formula & symmetry & system & theory & remark & result & lab value \\
\hline
monoclinic SrAg3In & Cm & - & r2SCAN meta-GGA & metallic, and in good metals electrons carry most of the heat & bulk over shear modulus 4.41; longitudinal sound speed 3.00 km/s; transverse sound speed 1.25 km/s; mean sound speed 1.42 km/s; Debye temperature 145 K; minimum lattice thermal conductivity 0.36 W/(m K) & - \\
tetragonal Sr2NiPd4Sn3 & P-4m2 & - & r2SCAN meta-GGA & - & nearest neighbours (Ni–Pd) 2.63 Å; nearest neighbours (Pd–Sn) 2.63 Å; nearest neighbours (Sr–Pd) 3.44 Å & - \\
BaHg2(BO3)2 & P-1 & - & r2SCAN meta-GGA & - & nearest neighbours (B–O) 1.34 Å; nearest neighbours (Hg–O) 2.09 Å; nearest neighbours (Ba–O) 2.63 Å & - \\
NiAu3As8 & R-3 & - & r2SCAN meta-GGA & - & absorption of a small sphere in water (400 to 700 nm) 10 μm²/μm³; absorption of a small sphere in water (700 to 1350 nm) 4.4 μm²/μm³ & - \\
AgPuCl4 & C2/m & - & r2SCAN+rVV10 & - & formation energy -1.8 eV per atom & - \\
rhombohedral Sc6O2N & R-3 & - & r2SCAN meta-GGA & - & resistivity times mean free path along worst axis 54.4 ×10⁻¹⁶ Ω m² & - \\
rhombohedral GaRuF6 & R-3 & - & r2SCAN meta-GGA & - & electron mass (along c) 46 m_e & - \\
hexagonal Y3FeIn5 & P-62m & - & HISS & not the ground state & density of states within about 0.2 eV of the Fermi level 0.296 states/eV per atom; spin polarisation near the Fermi level 11.46 %; largest spin moment on one atom 3.215 μB & - \\
Ba2Cd(BO3)2 & C2/m & at 600 K & r2SCAN meta-GGA & - & lattice thermal conductivity 1.3 W/(m K); isotopically pure lattice thermal conductivity 1.4 W/(m K); lattice thermal conductivity in 100 nm grains 1.2 W/(m K); lattice thermal diffusivity 0.50 mm²/s; isochoric heat capacity 2.67 MJ/(m³ K); heat capacity weighted anharmonic linewidth percent of frequency 7.5 & - \\
hexagonal LiNbO2 & P63/mmc & - & r2SCAN meta-GGA & - & lattice constant a 2.903 Å; lattice constant c 10.44 Å; density 5.748 g/cm³; mean distance to the nearest neighbour 2.118 Å; shortest distance from Nb to its first shell of neighbours 2.136 Å; longest distance from Nb to its first shell of neighbours 2.136 Å & a = 2.9, c = 10.46 Å (experimental value quoted from earlier work) \\
Sc3AgZn2 & P4/mmm & - & r2SCAN meta-GGA & - & permittivity at 633 nm (ε1) -0.56; permittivity at 633 nm (ε2) 14 & - \\
hexagonal Ni5P4 & P63mc & - & PBEsol+DMFT at 600 K with a fixed double counting & - & magnetic ions' share of the states at the poorer edge of the gap by DMFT, taken as 0 if there is no gap or a wide band sets it 0.00 % & - \\